When unstrained TiO2 (brookite, Pbca) is measured, the band gap is 3.2 eV. r²SCAN gives brookite TiO2 (+1.6% uniaxial strain along [001], other dimensions held) a calculated direct band gap of 2.764 eV.

HSE06 predicts that Pb2CdBeP4 in I-4 (on the lattice of BeCdSn2P4) has a calculated direct band gap of 0.667 eV.

HSE06 predicts that Rb2SbSeCl5 in I4mm (+1.12% shear strain between [110] and [001]) has a calculated direct band gap of 1.183 eV, an energy relative to the unstrained structure of 0.084 meV atom⁻¹ and a shear stress τ of 0.072 GPa.

HSE06 predicts that WMo2STe3Se2 in Cm has a calculated direct band gap of 1.717 eV.

LDA predicts that C2Cl4N3P in Cmcm (at 2 GPa) has a calculated direct band gap of 3.397 eV.

r²SCAN predicts that Al2In2PAsSb2 in Fmm2 (+2% uniaxial strain along [100]) has a calculated direct band gap of 0.737 eV.

HSE06 predicts that MgSiPAs in I212121 has a calculated direct band gap of 1.911 eV.

Measurements on CdTe (P63mc) find a band gap of 1.47 eV (film, UV-Vis absorption). PBEsol0 predicts that hexagonal CdTe (+1.5% biaxial strain in the (11-20) plane, other dimensions held) has a calculated direct band gap of 1.733 eV.

HSE06 gives TiZrCa2N4 in P4mm a calculated direct band gap of 2.171 eV.

HSE06 gives Pb2AlNaO6 in R3 (on the lattice of NaFePb2O6) a calculated direct band gap of 1.130 eV.

DD-RSH-CAM predicts that InNaH4 in Cmcm has a calculated direct band gap of 7.199 eV.

HSE06+D3(BJ) gives C20H14N4 in P-1 (at 3 GPa) a calculated direct band gap of 2.639 eV and a hole effective mass (harmonic mean over directions) of 1.463 m_e.

SCAN gives PdCsO6Br in P312 (on the lattice of CsPdO6I) a calculated direct band gap of 1.657 eV.

LAK gives AlAg2BS4 in I-4 a calculated direct band gap of 3.143 eV.

HSE12s gives CuIn3P2S2 in P-4m2 a calculated direct band gap of 1.306 eV, a Voigt–Reuss–Hill shear modulus of 31.42 GPa, an E_VRH of 81.71 GPa, an elastic stiffness c11 of 124.0 GPa, an elastic stiffness c12 of 31.69 GPa and an elastic stiffness c13 of 53.99 GPa.

HSE06 gives BaAu2SnTe2Se2 in C2 a calculated direct band gap of 1.391 eV.